{"compound": "ordered InAs0.5Sb0.5", "space_group": "#122", "system": "(110)-oriented surface, film thickness 6.7 Å", "method": "r²SCAN", "surface ionization energy [eV]": 4.94}
{"compound": "Pd8InSi2", "space_group": "#12", "method": "r²SCAN", "unscreened plasma energy of free electrons [eV]": 4.67, "least unscreened plasma energy over polarisations [eV]": 4.41, "plasmonic quality −ε1/ε2 at 633 nm": 0.50, "sunlight absorbed by an opaque piece [%]": 36, "daylight through a 10 nm film [%]": 32, "width of hyperbolic range [eV]": 0.00}
{"compound": "LiBr·H2O", "space_group": "Cmcm", "method": "r²SCAN", "volume [Å³ per atom]": 12.7, "experiment": "volume = 12.80 Å³/atom (diffraction)"}
{"compound": "BaAlNpO6", "space_group": "#149", "method": "r²SCAN", "nearest neighbours (Al–O) [Å]": 1.92, "nearest neighbours (Np–O) [Å]": 2.01, "nearest neighbours (Ba–O) [Å]": 2.70}
{"compound": "C10H14O4Pd", "space_group": "P21/c", "method": "r2SCAN+rVV10", "formation energy [eV per atom]": -0.33}
{"compound": "NiRuSi2", "space_group": "#4", "method": "r²SCAN", "colour CIELAB (L*)": 74, "colour CIELAB (a*)": -3, "colour CIELAB (b*)": 1, "colour CIELAB (C*)": 3}
{"compound": "Ca2AuSb", "space_group": "P4/mmm", "method": "r2SCAN+rVV10", "interband ε2 (0.5 eV)": 12, "interband ε2 (0.75 eV)": 13, "interband ε2 (1 eV)": 11, "interband ε2 (1.25 eV)": 14, "interband ε2 (1.5 eV)": 28, "interband ε2 (2 eV)": 16}
{"compound": "CuZnFe4O8", "space_group": "#216", "method": "r2SCAN+U", "volume [Å³ per atom]": 10.7}
{"compound": "C10H7F3O3", "space_group": "#2", "method": "r2SCAN+rVV10", "mean Bader charge (C) [e]": 0.44, "mean Bader charge (H) [e]": 0.17, "mean Bader charge (O) [e]": -1.18, "mean Bader charge (F) [e]": -0.68}
{"compound": "Sr2Ag3Ge", "space_group": "Pmm2", "method": "r²SCAN", "states at the Fermi level per eV per atom of its element (Sr 4d)": 0.40, "states at the Fermi level per eV per atom of its element (Ag 4d)": 0.030, "states at the Fermi level per eV per atom of its element (Ge 4s)": 0.030, "states at the Fermi level per eV per atom of its element (Ge 4p)": 0.60}
{"compound": "NbCoPtSi2", "space_group": "#119", "method": "r²SCAN", "lowest optical phonon at the zone centre (negative if imaginary) [cm⁻¹]": 94.18}
{"compound": "amorphous Ti0.51Zr0.24Nb0.2La0.05O2.08", "method": "r2SCAN+rVV10", "remark": "a learned potential made the glass", "density [g/cm³]": 4.622, "Young's modulus [GPa]": 108.649, "mean coordination of the cations": 6.031, "mean bond length [Å]": 2.035, "formation energy [eV/atom]": -3.314}
{"compound": "Sn0.762W0.238S2", "space_group": "#164", "system": "randomly substituted solid solution", "method": "r2SCAN+rVV10", "mean nearest neighbour distances (Sn–S) [Å]": 2.58, "mean nearest neighbour distances (W–S) [Å]": 2.45}
{"compound": "Sc2Au8Ga", "space_group": "#71", "method": "r²SCAN", "electrons per atom (filled shells, Ga 4p)": 2.6, "band centre from the Fermi level (filled shells, Ga 4p) [eV]": -4.25}
{"compound": "MgTa2S4", "space_group": "Imm2", "method": "HSE06 with spin–orbit coupling", "undoped Seebeck coefficient (a, 300 K) [μV/K]": -135, "undoped Seebeck coefficient (a, 600 K) [μV/K]": -63, "undoped Seebeck coefficient (a, 900 K) [μV/K]": -23, "undoped Seebeck coefficient (b, 300 K) [μV/K]": -43, "undoped Seebeck coefficient (b, 600 K) [μV/K]": -61, "undoped Seebeck coefficient (b, 900 K) [μV/K]": -61}
{"compound": "LiMgScF6", "space_group": "#102", "method": "r²SCAN", "mean Bader basin volume (Li) [Å³]": 3.0, "mean Bader basin volume (Mg) [Å³]": 4.5, "mean Bader basin volume (Sc) [Å³]": 8.1, "mean Bader basin volume (F) [Å³]": 14.4}